Crystal & Space group & System & Theory & Result & measured \\
\hline
Cu$_2$CdGeSe$_2$S$_2$ & C2, #5 & V$_{\mathrm{Cd}}$ defect, under the most favorable growth conditions for the defect & r²SCAN with HSE06 band edges & defect formation energy with E$_F$ halfway between the VBM and CBM 1.12 eV & - \\
CaIn$_2$Sn$_2$ intermetallic & Cmcm, #63 & - & r2SCAN & mean atoms-in-molecules (AIM) charge on Ca 1.33 e; mean atoms-in-molecules (AIM) charge on In -0.15 e; mean atoms-in-molecules (AIM) charge on Sn -0.52 e & - \\
VMo$_2$Cr intermetallic & Fm$\bar{3}$m, #225 & - & r2SCAN & interband part of Im ε(ω) at a photon energy of 3 eV 25; interband part of Im ε(ω) at a photon energy of 5 eV 15 & - \\
ordered Sn$_{0.25}$Ge$_{0.75}$S & Pmmm, #47 & at 1.5 GPa & LDA & density of states N(E) averaged over approximately E$_F$ ± 0.2 eV 0.033 states/eV per atom & - \\
rhodium palladium antimonide (Rh$_2$PdSb) & P4/mmm, #123 & - & r2SCAN & ΔH$_f$ -0.27 eV per atom & - \\
NpCl$_2$F$_5$ & P$\bar{1}$, #2 & - & r²SCAN+rVV10 & electron effective mass m$_n$* (density of states) 33 m_0; effective density of states in the conduction band at 300 K 4.7e+21 cm^-3; CB1–CB2 separation within the CBM spin channel 0.12 eV; effective mass (holes) 0.94 m_0; valence band DOS mass 3.2 m_0; valence-band effective DOS at 300 K 1.5e+20 cm^-3 & - \\
TeSe$_4$ & Cc, #9 & mobile holes (h⁺) & HSE06 + SOC & Seebeck coefficient S at T = 900 K and doping concentration 1e+18 cm⁻³ 572 uV/K; Seebeck coefficient S at T = 900 K and doping concentration 1e+19 cm⁻³ 456 uV/K; Seebeck coefficient S at T = 900 K and doping concentration 1e+20 cm⁻³ 260 uV/K; Seebeck coefficient S at T = 900 K and doping concentration 1e+21 cm⁻³ 75 uV/K & - \\
BaAsP$_2$ & P$\bar{1}$, #2 & - & PBEsol & bulk modulus K 45 GPa & - \\
ScAl$_3$ (scandium trialuminide) & R$\bar{3}$m, #166 & - & r2SCAN & phonon contribution to the basal-plane electrical resistivity at 300 K 13.63 micro-ohm cm; ρ$_{ph}$(300 K) along c 16.12 micro-ohm cm; electron-phonon coupling constant λ 0.221; electron mean free path at 300 K 14.58 nm & - \\
Bi$_4$Si$_3$O$_{12}$ (bismuth orthosilicate) & I$\bar{4}$3d, #220 & - & r2SCAN & specific heat (300 K) 0.310 J g⁻¹ K⁻¹ & - \\
Ba$_3$Pa$_2$O$_5$N$_2$ & I4/mmm, #139 & - & r2SCAN & formation energy relative to the convex hull 56 meV per atom; cohesion energy 6.44 eV per atom; ρ$_{calc}$ 7.32 g/cc; formation enthalpy with spin-orbit coupling -2.902 eV per atom & - \\
Ti5Si3 & P63/mcm & - & HSE06 & aggregate shear modulus 111 GPa; effective isotropic Young modulus Y 269 GPa; isotropic Poisson's ratio 0.215; elastic modulus C$_{11}$ 320 GPa; elastic modulus C$_{12}$ 122 GPa; elastic modulus C$_{13}$ 56.0 GPa & shear modulus = 96 GPa (single crystal, Hill average of elastic constants measured by resonance), Young's modulus = 235 GPa (polycrystal, nanoindentation at 50 mN), Poisson's ratio = 0.22 (hexagonal D88 (Mn5Si3 type), single crystal, derived from measured single-crystal elastic constants), C11 = 285 GPa (hexagonal Ti5Si3, 298 K), C12 = 106 GPa (single crystal, rectangular parallelepiped resonance), C13 = 53.4 GPa (single crystal, rectangular parallelepiped resonance) \\